The atomic electron affinity of the fluorine atom is 3.40 eV.

What is the atomic electron affinity of neon? It is zero or negative, since the atom doesn't bind an extra electron.

The atomic electron affinity of sodium is 0.55 eV.

The atomic electron affinity of magnesium is not positive, as its atom forms no stable anion.

In the gas phase, aluminum has an atomic electron affinity of 0.43 eV as a free atom.

The atomic electron affinity of the silicon atom is 1.39 eV.